Simulation summary

With r2SCAN, we obtain for Mg31ZnO32 (Pm-3m, #221) a formation energy from the elements of -2.93 eV per atom.
Calculations on an Al vacancy (VAl) in Al2Si2O7 (C2/c, #15) with r2SCAN with HSE06 band edges yield a full width at half maximum of the emission band at room temperature for electron capture at charge -2 of 0.90 eV.
Calculations on SrCuN (C2/c, #15) with r2SCAN yield an energy above hull (E_hull) of 0.0 meV/atom, a cohesive energy E_c of 4.04 eV per atom and a D_calc of 5.08 g/cm3.
With r2SCAN, we obtain for LaZnGeO (P4/nmm) an Im ε_inter at ħω = 0.5 eV of 10, an Im ε_inter at ħω = 0.75 eV of 11, an Im ε_inter at ħω = 1 eV of 3.8, an Im ε_inter at ħω = 1.25 eV of 2.4, an Im ε_inter at ħω = 1.5 eV of 1.5 and an Im ε_inter at ħω = 2 eV of 1.3.
Calculations on a Pb atom occupying an Ag lattice site (PbAg) (next to 5 Ag and 5 Sc) in Sc2AuAg3 (P4mm, #99) (1 out of 12) with AM05 (remark: doubtful: it includes the strain energy of another functional's geometry) yield a substitution energy E_sub of 0.36 eV.
With r2SCAN+rVV10, we obtain for Na2IrBr6 (P-31m) a magnetization of 0.045 T and a spin polarisation at the Fermi level of -96 %.
Calculations on Tb(SeO3)Cl (Pnma, #62) with r2SCAN yield a m_e* of 3.80 m0.
Calculations on Na6CeO5 (I4mm, #107) with r2SCAN shifted to the HSE06 gap yield a direct absorption onset at α = 1 μm⁻¹ of 4.22 eV, a calculated E_onset − E_g of 0.14 eV, a direct absorption onset at α = 10 μm⁻¹ of 4.42 eV, a 589 nm absorption coefficient due to k-conserving transitions of 0.00 per μm and an ideal solar cell efficiency η (thickness L = 0.5 μm, direct absorption) of 0.0 %.
Calculations on amorphous Zr11.4Hf9.3Y7.3Ti6.6O65.5 with r2SCAN+rVV10 (remark: a learned potential made the glass) yield a Cahill–Pohl κ_min at room temperature of 1.0 W/m·K, a glass-limit thermal conductivity from Cahill's formula for T ≫ Θ_D of 1.2 W/m·K, a longitudinal sound velocity of 5.46 km/s and a transverse acoustic velocity of 2.86 km/s.
As measured, unstrained NiGe (Pnma) has a volume of 13.40 Å³/atom (diffraction). Calculations on MnP-type NiGe (uniaxially strained by -3% along [010]) with r2SCAN+rVV10 yield a volume per atom of 13.1 Å³/atom.
Calculations on migration of the P interstitial in TiO2 (rutile, +5 charge state) with CCSD(T) embedded in RPA+ (remark: In r2SCAN a form with the displaced host atom further from the guest, or the host further rearranged, lies up to 0.5 eV below the lowest compact form; this method missed its lab check) yield a ΔE_m ([0 0 1] direction) of 0.54 eV.
Calculations on YMgBi2 (P4/nmm) with r2SCAN+rVV10 yield an Y-4d N(E_F) per eV per Y atom of 0.51, a Bi-6s N(E_F) per eV per Bi atom of 0.021 and a Bi-6p N(E_F) per eV per Bi atom of 0.17.